DFT results

Compound, Space group, System, Theory, Remark, Result, experiment
durangite (NaAlAsO4F), -, "neutral interstitial helium, 32-atom supercell", DD-r2SCANH, -, computed largest eigenvalue gap in the neighborhood of the Fermi level 8.250 eV; computed energy separation between the highest filled and lowest empty states 8.250 eV, -
Co4B6O13, #217, "neutral interstitial copper, 46-atom supercell", DFT-HSE06, not the ground state, computed largest eigenvalue gap in the neighborhood of the Fermi level 2.375 eV; computed energy separation between the highest filled and lowest empty states 2.375 eV; cell spin magnetic moment 23 μB; largest atomic spin magnetic moment 2.621 μB, -
LiH2AsOF6, #74, "silver at the lithium position, 1-in-4 replacement", DFT-HSE06, -, computed largest eigenvalue gap in the neighborhood of the Fermi level 4.891 eV; computed energy separation between the highest filled and lowest empty states 4.891 eV, -
MgCdZn2O4, #160, "neutral cadmium-on-magnesium antisite defect, 32-atom supercell", DFT-r2SCAN, -, computed largest eigenvalue gap in the neighborhood of the Fermi level 0.719 eV; computed energy separation between the highest filled and lowest empty states 0.719 eV, -
WO3, P4/nmm, -, WC, -, computed largest eigenvalue gap in the neighborhood of the Fermi level 0.399 eV; computed energy separation between the highest filled and lowest empty states 0.399 eV, WO3 (P21/c): band gap 2.8 eV (approximate)
In3Al4As7, Cm, "neutral H interstitial, 42-atom cell", SCAN+rVV10, -, computed largest eigenvalue gap in the neighborhood of the Fermi level 1.007 eV; computed energy separation between the highest filled and lowest empty states 0.000 eV, -
MgHg3Se4, I-42m, "Ga substituting for Hg (site 1 of 2), 1 in 12", DFT-HSE06, -, computed largest eigenvalue gap in the neighborhood of the Fermi level 0.676 eV; computed energy separation between the highest filled and lowest empty states 0.000 eV, -
Cs2Al2P2S, #12, "neutral phosphorus-on-sulfur antisite defect, 35-atom supercell", DFT (LDA), doubtful, computed largest eigenvalue gap in the neighborhood of the Fermi level 1.011 eV, -
Rb2TeCl2Br4, #87, "sulfur at the tellurium position, 1-in-4 replacement", DFT-HSE06, -, computed largest eigenvalue gap in the neighborhood of the Fermi level 2.393 eV; computed energy separation between the highest filled and lowest empty states 2.393 eV, -
Zn2SnSe4, #121, -, DD-PBE0, -, computed largest eigenvalue gap in the neighborhood of the Fermi level 2.032 eV; computed energy separation between the highest filled and lowest empty states 2.032 eV, -
Cu3PS4, #121, "germanium at the phosphorus position, 1-in-4 replacement", DFT-HSE06, -, computed largest eigenvalue gap in the neighborhood of the Fermi level 1.918 eV; computed energy separation between the highest filled and lowest empty states 0.000 eV, -
K2B2Se7, #2, "neutral native selenium interstitial, 44-atom supercell", DFT-HSE06, -, computed largest eigenvalue gap in the neighborhood of the Fermi level 2.381 eV; computed energy separation between the highest filled and lowest empty states 2.381 eV, -
In3Ga4AlAs8, #38, "neutral gallium vacancy, 32-atom supercell", DFT-HSE06, -, computed largest eigenvalue gap in the neighborhood of the Fermi level 0.711 eV; computed energy separation between the highest filled and lowest empty states 0.000 eV, -
NiBi2F8, -, "hafnium at the bismuth position in a sheet, 1-in-6 replacement", r2SCAN+rVV10, not the ground state, computed largest eigenvalue gap in the neighborhood of the Fermi level 1.759 eV; computed energy separation between the highest filled and lowest empty states 0.031 eV, -
MgPb2Se3, #164, -, DFT-HSE06, -, computed largest eigenvalue gap in the neighborhood of the Fermi level 0.644 eV; computed energy separation between the highest filled and lowest empty states 0.644 eV, -
Ga7P3As4, #44, "germanium at the gallium position (site 4 of 7), 1-in-14 replacement", DFT-PBEsol, -, computed largest eigenvalue gap in the neighborhood of the Fermi level 0.514 eV; computed energy separation between the highest filled and lowest empty states 0.000 eV, -
WMo3S6Te2, P3m1, "Cr substituting for Mo (site 1 of 3), 1 in 9", DFT-HSE06, -, computed largest eigenvalue gap in the neighborhood of the Fermi level 0.486 eV; computed energy separation between the highest filled and lowest empty states 0.486 eV, -
PtTeCl2, #11, "oxygen at the chlorine position (1-fold site), 1-in-16 replacement", DFT-HSE06, -, computed largest eigenvalue gap in the neighborhood of the Fermi level 1.089 eV; computed energy separation between the highest filled and lowest empty states 0.742 eV; cell spin magnetic moment 1 μB; largest atomic spin magnetic moment 0.299 μB, -
AgAlO2, Pna21, "Ta substituting for Al, 1 in 8", vdW-DF, -, computed largest eigenvalue gap in the neighborhood of the Fermi level 0.939 eV; computed energy separation between the highest filled and lowest empty states 0.939 eV, "AgAlO2 (Pna21): optical gap 2.8 eV (give or take 0.1, at an unstated temperature, by diffuse reflectance, on a powder)"
Ga5Al3TeSe7, #156, "antimony at the selenium position (site 4 of 7), x_Sb = 3.57%", HSE06+D3(BJ), -, computed largest eigenvalue gap in the neighborhood of the Fermi level 1.023 eV; computed energy separation between the highest filled and lowest empty states 0.245 eV; largest atomic spin magnetic moment 0.275 μB, -
Ca8AuBi5, #82, "neutral calcium-on-bismuth antisite defect (site 2 of 2), 28-atom supercell", DFT-HSE06, -, computed largest eigenvalue gap in the neighborhood of the Fermi level 0.235 eV; computed energy separation between the highest filled and lowest empty states 0.137 eV; cell spin magnetic moment 1 μB; largest atomic spin magnetic moment 0.071 μB, -
CaF2, #189, "neutral calcium vacancy (site 1 of 2), 27-atom supercell", WC, -, computed largest eigenvalue gap in the neighborhood of the Fermi level 6.802 eV; computed energy separation between the highest filled and lowest empty states 0.000 eV, "undoped CaF2 (fluorite, Fm-3m): band gap 12.2 eV (low temperature)"
CuAl3As2Se2, #115, -, r2SCAN+D3(BJ), -, computed largest eigenvalue gap in the neighborhood of the Fermi level 1.396 eV; computed energy separation between the highest filled and lowest empty states 1.396 eV, -
RbTlS, R3m, -, r2SCAN+D3(BJ), -, computed largest eigenvalue gap in the neighborhood of the Fermi level 1.809 eV; computed energy separation between the highest filled and lowest empty states 1.809 eV, -
Y2Sc4O9, #8, "neutral native oxygen interstitial, 30-atom supercell", r2SCANh, -, computed largest eigenvalue gap in the neighborhood of the Fermi level 4.780 eV; computed energy separation between the highest filled and lowest empty states 4.780 eV, -
rhombohedral BaTiO3, R3m, "Ge substituting for O, 1 in 21", RS-DDH, -, computed largest eigenvalue gap in the neighborhood of the Fermi level 2.102 eV; computed energy separation between the highest filled and lowest empty states 2.102 eV; cell spin magnetic moment 2 μB; largest atomic spin magnetic moment 0.708 μB, undoped BaTiO3 (P4mm): band gap 3.15 eV
ZrTi3O8, P-4m2, "neutral Ti interstitial, 48-atom cell", DSH, "doubtful: the moment doesn't fit the electron count, so bands are partly filled on this k-mesh", computed largest eigenvalue gap in the neighborhood of the Fermi level 1.868 eV; computed energy separation between the highest filled and lowest empty states 0.000 eV; cell spin magnetic moment 1 μB; largest atomic spin magnetic moment 0.692 μB, -
Mg2C, #225, "tungsten at the magnesium position, 1-in-32 replacement", DFT-PBEsol, "doubtful: the moment doesn't fit the electron count, so bands are partly filled on this k-mesh", computed largest eigenvalue gap in the neighborhood of the Fermi level 0.840 eV; computed energy separation between the highest filled and lowest empty states 0.000 eV, -
K3NaFe2O8, #164, -, DFT-HSE06, -, computed largest eigenvalue gap in the neighborhood of the Fermi level 3.304 eV; computed energy separation between the highest filled and lowest empty states 3.304 eV; largest atomic spin magnetic moment 1.476 μB, -
ilmenite NiTiO3, -, "selenium at the titanium position, 1-in-8 replacement", DFT-r2SCAN, not the ground state, computed largest eigenvalue gap in the neighborhood of the Fermi level 1.913 eV; computed energy separation between the highest filled and lowest empty states 1.913 eV, -
LaTaN2O, #26, "phosphorus at the nitrogen position (6-fold site), 1-in-16 replacement", HSE12s, -, computed largest eigenvalue gap in the neighborhood of the Fermi level 1.799 eV; computed energy separation between the highest filled and lowest empty states 1.799 eV, "undoped LaTaN2O (perovskite): optical gap 2.0 eV (powder, from absorption onset wavelength, diffuse reflectance)"
Ge5Si7, #115, -, M08-HX, -, computed largest eigenvalue gap in the neighborhood of the Fermi level 2.883 eV; computed energy separation between the highest filled and lowest empty states 2.883 eV, -